- niobium disilicide (P3_112), Zr dopant on a Nb site, 1 in 9: r2SCAN a 4.814 Å, cell length c 6.613 Å, doped-site bond distance d_avg, averaged over the 10 nearest neighbours 2.753 Å, relative variation of the volume per atom 1.396 %
- Cs2CuAuBr6 (I4/mmm): MACE-MPA-0 (machine-learned potential) wavenumber of the lowest-lying optical phonon at the Brillouin zone centre (negative if imaginary) 18.94 cm^-1
- ScMn6Sn6 (P6/mmm): PBEsol maximum spin magnetic moment on a single atom 2.265 Bohr magnetons [measured: ordered moment 2.15 μB (powder, for Mn, 2 K, neutron diffraction)]
- Mn2Au(001) slab (I4/mmm), outermost layer a half layer of Au, subsurface Mn: r2SCAN average surface stress (fxx + fyy)/2 (positive in tension) 0.9 N/m
- Sr2Th3Hf5N10 (C2/m): r2SCAN calculated density 11.21 g cm⁻³, atomisation energy per atom 6.76 eV/atom, N(EF) 0.27 per eV per atom
- TiNbAs2 (P-3m1): r2SCAN formation enthalpy -0.84 eV/atom
- CeY3S6 (P2_1/m): r2SCAN shifted to the HSE06 gap index of refraction at 42° to the a-axis for a wavelength of 589 nm 2.46, index of refraction at 48° to the a-axis for a wavelength of 589 nm 2.47, real part of the refractive index at 589 nm with the electric field 45° off the b axis 2.49
- orthorhombic Rb2Se3(010) covered by fcc Pt(100): r2SCAN+rVV10 with HSE06 band edges (remark: this method failed a lab check: a barrier's change between two metals on one substrate) Schottky barrier to the conduction band 0.278 eV, Schottky barrier to the valence band 1.27 eV
- RbVS2 (C2/c): r2SCAN+rVV10 hole eff. mass (b direction) 1.2 m_0, mh* (3° from a) 20 m_0
- La6Zn2C (P2_1/c): r2SCAN DOS at EF 0.76 per eV per atom
- BaSrPtSi (R3m), (11-20) surface, 6.4 Å film: r2SCAN+SOC DOS within ~0.2 eV of EF 0.892 states/eV per atom
- KNaTeCl6 (P312): r2SCAN shifted to the HSE06 gap+SOC refractive index extrapolated to infinite wavelength 1.91, electronic dielectric constant 3.65, optical constant n at 589 nm 2.01, static electronic birefringence 0.009, birefringence at 589 nm 0.012, Abbe number Vd 11
- Ca3AuGe3 (C2/m): r2SCAN reflectivity at 450 nm 47 %, reflectivity at 550 nm 45 %, reflectivity at 633 nm 41 %, reflectivity at 650 nm 40 %
- calciotantite (CaTa4O11): r2SCAN (remark: signs depend on the cell's orientation) piezoelectric tensor component e14 -0.27 C/m²
- InSbSe (Pm), two-dimensional crystal, 2 layers: rVV10 cleavage energy 0.38 J/m^2
- cubic MgSe(100)/tetragonal LiOH(001) interface: r2SCAN+rVV10 with HSE06 band edges valence-band offset (MgSe minus LiOH) 2.64 eV, conduction-band offset (MgSe minus LiOH) -1.01 eV
- Sc6InS3 (P21/m): r2SCAN shear modulus G 34.0 GPa, elastic modulus (E) 88.8 GPa, negative ratio of transverse to axial strain 0.31, calculated density 3.86 g cm⁻³, K 75.7 GPa, AU 1.2
- SmAsTe (Pnma): r2SCAN+rVV10 shear modulus G 47 GPa, elastic modulus (E) 115 GPa
- SrWN3 (C2/m), at 300 K: r2SCAN 50% thermal conductivity accumulation frequency 60 cm^-1, 90% thermal conductivity accumulation frequency 152 cm^-1
- AuGe2S2 (C2/m): r2SCAN+rVV10 mean Bader atomic volume of gold 22.5 Å³, mean Bader atomic volume of germanium 14.8 Å³, mean Bader atomic volume of sulfur 26.5 Å³
- MgCdSe2 (P-4m2): PET-OMAD-S (machine-learned potential) aggregate shear-wave velocity VS 1.710 km s⁻¹, Debye temperature (elastic) 191.2 K
- YRhAs (Pnma): r2SCAN N_4d(EF) of Y in states/(eV·Y atom) 0.50, N_4d(EF) of Rh in states/(eV·Rh atom) 0.99, N_4s(EF) of As in states/(eV·As atom) 0.012, N_4p(EF) of As in states/(eV·As atom) 0.42
- C2H6N4O4PRb(110) slab (Fdd2), outermost layer H, subsurface O (out of O2H2), N, C (out of CH), H, H (out of CH), H, ON, OH2 (out of O2H2), 2 N and O, from the bulk band edges: HSE06 conduction band minimum below the vacuum level 0.54 eV
- Mg2ZnAs2 (P3m1), -1.5% biaxial strain in the (0001) plane: r2SCAN a 4.076 Å, cell length c 6.791 Å, calculated density 4.484 g cm⁻³, nearest-neighbor distance averaged over all atoms 2.579 Å, shortest center-to-vertex distance in the Zn coordination polyhedron 2.507 Å, d_max from Zn to its first coordination shell 2.948 Å